Calculated properties

At the DD-r²SCANH level, Al₂GaN₃ (P3m1) (+2% biaxial (0001) strain at constant perpendicular cell length) shows a theoretical VBM–CBM gap of 4.73 eV. In the lab, Al2GaN3 (alloy, P63mc) shows a band gap of 4.87 eV (film, optical transmittance and reflectance).

According to r2SCAN, LiC₂HO₄·H₂O (P1) has a theoretical VBM–CBM gap of 3.83 eV.

According to PBEsol+U+SOC, SnMnLi₂Se₄ (I4̄) (+3% biaxial (001) strain at constant perpendicular cell length) has a theoretical VBM–CBM gap of 1.52 eV. In experiments on unstrained SnMnLi2Se4 (orthorhombic), the band gap is 2.03 eV.

At the optB88-vdW level, ScLaN₂ (P3m1) (remark: doubtful: the gap is so narrow that the bands may be crossed or inverted) shows a theoretical VBM–CBM gap of 0.08 eV.

At the HSE06 level, MgSO₄·H₂O (C2/c) shows a theoretical VBM–CBM gap of 7.67 eV.

According to HSE06, Rb13LiAg7Tb7Cl42 (R3) (remark: 4f levels left out) has a theoretical VBM–CBM gap of 5.17 eV.

According to r²SCAN+rVV10, RuLa₃I₃ (P2₁/m) has a theoretical VBM–CBM gap of 0.00 eV.

According to HSE06, Y₇PBr₁₂ (R3̄) has a theoretical VBM–CBM gap of 0.25 eV.